We ran r²SCAN on BaNb4O6 (P4/mmm) and found that its heat of formation is -2.67 eV/atom. We ran r2SCAN+U on IrFeO5 (P-1, triclinic) and found that its heat of formation is -0.90 eV/atom. We ran r²SCAN on Fe2V4N (Fd-3m, cubic) and found that its heat of formation is -0.48 eV/atom. We ran r²SCAN on LuYO4 (Cm) and found that its heat of formation is -3.27 eV/atom. We ran r2SCAN+rVV10 on PuBa4Cl10 (I4/m, tetragonal) and found that its heat of formation is -2.87 eV/atom. We ran r2SCAN+rVV10 on Pu2YBr6 (C2/m, monoclinic) and found that its heat of formation is -1.82 eV/atom. We ran BLYP on VHf3N4 (Pmmm, orthorhombic) (remark: doubtful) and found that its heat of formation is -1.48 eV/atom. In experiments on AlCo2Ti (Fm-3m), the formation enthalpy is -0.57 eV/atom (powder, 298 K, high-temperature direct synthesis calorimetry). When L21 AlCo2Ti is calculated with DFT-LDA (remark: doubtful), the heat of formation is -0.70 eV/atom. We ran r²SCAN on TiVAs (P4/nmm) and found that its heat of formation is -0.51 eV/atom. We ran r2SCAN+U+rVV10 on MnBrCl2 (C2/m, monoclinic) and found that its heat of formation is -1.13 eV/atom. We ran r²SCAN on Ga3ZnLa4 (I4/mmm, tetragonal) and found that its heat of formation is -0.55 eV/atom. We ran rVV10 on Br3F (Cmc21) and found that its heat of formation is -0.60 eV/atom. We ran r²SCAN on AgKCs2 (P21/m, monoclinic) and found that its heat of formation is 0.03 eV/atom. We ran r2SCAN+rVV10 on Sm2LaK3S6 (C2/m, monoclinic) and found that its heat of formation is -2.18 eV/atom. When PdTiSb (P-62m, hexagonal) is calculated with r²SCAN, the heat of formation is -0.58 eV/atom. We ran r²SCAN on copper iron diselenide (P-42m, tetragonal) and found that its heat of formation is -0.36 eV/atom. When C24H46Cl2P2Pt (P-1) is calculated with r2SCAN+rVV10, the heat of formation is -0.20 eV/atom. When Rh2MgLa (P4/mmm, tetragonal) is calculated with r²SCAN, the heat of formation is -0.58 eV/atom. We ran r²SCAN on Fe3Hf (R-3m, rhombohedral) and found that its heat of formation is -0.16 eV/atom. When alpha-gallium germanium telluride is calculated with vdW-DF3-opt2, the heat of formation is -0.21 eV/atom. We ran r²SCAN on RbNaZnS2 (C2/c) and found that its heat of formation is -1.23 eV/atom. When V4Zr4SiGe3 (Pm, monoclinic) is calculated with GGA-PBEsol, the heat of formation is -0.72 eV/atom. When LaMgB5O10 (P21/c) is calculated with r²SCAN, the heat of formation is -2.91 eV/atom. We ran PET-MAD-S 1.6 (machine-learned potential) on Al9Ag2Cu4 (C2/m, monoclinic) and found that its heat of formation is -0.05 eV/atom.